DFT results

compound  symmetry  system  method  result  measured
hexagonal Be3MnMo2  P63/mmc, hexagonal  -  r2SCAN meta-GGA  largest atomic magnetic moment 2.97 μB; saturation magnetisation μ_0M_s 0.00 T; magnitude of the spin polarization at the Fermi level 0.0 %; energy gain of the FM state over the most stable alternative spin configuration -41 meV per magnetic atom  -
ScAlO3  R3c  -3.6% uniaxial strain along [0001], other dimensions held  DFT (PBEsol)  static relative permittivity 15.3  -
trigonal ordered Mg0.5Zn0.5Se  P3m1, trigonal  -  SevenNet-l3i5 (machine-learned potential)  bulk modulus B 48 GPa  -
trigonal ordered GaP0.5As0.5  P3m1, trigonal  -  HSE03  calculated band-gap energy 1.50 eV  GaP0.5As0.5 (alloy, F-43m): band gap = 2.0 eV (300 K)